Crystal	Space group	Case	Method	Result	observed
BrInSb2Se4	No. 12	on the r2SCAN+rVV10 structure	DD-r2SCANH with spin-orbit coupling	computed minimum vertical gap between the valence and conduction bands 1.66 eV	band gap 1.35 eV (UV-vis diffuse reflectance)
Al5CoNi4(110) surface	No. 12	7.6 Å film	HSE06	density of states within about 0.2 eV of the Fermi energy 0.288 states/eV per atom	-